## defect chalcopyrite CdGa2S4, ion: Mn2+
a hybrid's calculation of manganese's light (HSE06 ΔSCF on r²SCAN+U's structure, scaled to measurement) results
Mn²⁺ emission energy: 2.04 eV

## double perovskite Ca3TeO6
a hybrid's calculation of manganese's light (HSE06 ΔSCF on r²SCAN+U's structure, scaled to measurement) results
Mn²⁺ emission energy: 2.14 eV